r2SCAN meta-GGA gives Co2CrAl [Fm-3m] a maximum local moment m$_{max}$ of 1.53 μB, a saturation magnetization of 0.77 T, a magnitude of the spin polarization at the Fermi level of 97 % and an energy gain of the FM state over the most stable alternative spin configuration of 33 meV per magnetic atom. In experiments on it, the saturation moment per atom is 0.388 μB (ground state). HSE06 hybrid DFT gives Mn$_4$CsAsS$_3$ [Cmcm] a maximum local moment m$_{max}$ of 4.22 μB, a saturation magnetization of 0.00 T and an energy gain of the FM state over the most stable alternative spin configuration of -281 meV per magnetic atom. r2SCAN+U gives Mo$_2$Y$_5$O$_{12}$ [C2] a maximum local moment m$_{max}$ of 0.71 μB, a saturation magnetization of 0.05 T and an energy gain of the FM state over the most stable alternative spin configuration of 116 meV per magnetic atom. DFT (PBEsol) gives Pt$_3$Ir$_2$RhOsNi$_2$Co [P4mm] (remark: the magnetic order is undecided) a maximum local moment m$_{max}$ of 1.89 μB, a saturation magnetization of 0.26 T, a magnitude of the spin polarization at the Fermi level of 22 % and an energy gain of the FM state over the most stable alternative spin configuration of 2 meV per magnetic atom. r2SCAN meta-GGA predicts that In$_3$GdO$_6$ [Pca2$_1$] (remark: the magnetic order is undecided) has a maximum local moment m$_{max}$ of 6.84 μB, a saturation magnetization of 0.00 T and an energy gain of the FM state over the most stable alternative spin configuration of -1 meV per magnetic atom. HSE06 hybrid DFT predicts that FeCaSi$_2$O$_6$ [C2/c] has a maximum local moment m$_{max}$ of 3.49 μB, a saturation magnetization of 0.00 T and an energy gain of the FM state over the most stable alternative spin configuration of -2 meV per magnetic atom. r2SCAN meta-GGA predicts that Cr3SiTe4 [Cmmm] has a maximum local moment m$_{max}$ of 3.15 μB, a saturation magnetization of 0.14 T and a magnitude of the spin polarization at the Fermi level of 31 %. r2SCAN meta-GGA predicts that Ir$_8$V$_2$Nb$_3$Ta$_3$Ge$_8$ [Pm] has a maximum local moment m$_{max}$ of 1.90 μB, a saturation magnetization of 0.00 T, a magnitude of the spin polarization at the Fermi level of 0.00 % and an energy gain of the FM state over the most stable alternative spin configuration of -9 meV per magnetic atom. r2SCAN meta-GGA predicts that Sn$_2$V [Fddd] has a maximum local moment m$_{max}$ of 1.93 μB, a saturation magnetization of 0.00 T, a magnitude of the spin polarization at the Fermi level of 0.00 % and an energy gain of the FM state over the most stable alternative spin configuration of -74.3 meV per magnetic atom. r2SCAN+U gives Ti$_5$O$_8$ [P1] a maximum local moment m$_{max}$ of 0.69 μB, a saturation magnetization of 0.00 T and an energy gain of the FM state over the most stable alternative spin configuration of -17 meV per magnetic atom. r2SCAN meta-GGA predicts that Fe$_3$Ge [Pm$\bar{3}$m] has a maximum local moment m$_{max}$ of 2.73 μB, a saturation magnetization of 1.85 T, a magnitude of the spin polarization at the Fermi level of 19 % and an energy gain of the FM state over the most stable alternative spin configuration of 156 meV per magnetic atom. In experiments on Fe3Ge (Pm-3m), the ordered moment is 2.2 μB (for Fe, magnetization and Mossbauer spectroscopy) and the saturation moment per atom is 1.65 μB (cubic L1_2 (ε1), 0 K). r2SCAN meta-GGA predicts that FeMo17N36 [Cm] (remark: the magnetic order is undecided) has a maximum local moment m$_{max}$ of 2.07 μB, a saturation magnetization of 0.05 T, a magnitude of the spin polarization at the Fermi level of 100 % and an energy gain of the FM state over the most stable alternative spin configuration of 1 meV per magnetic atom.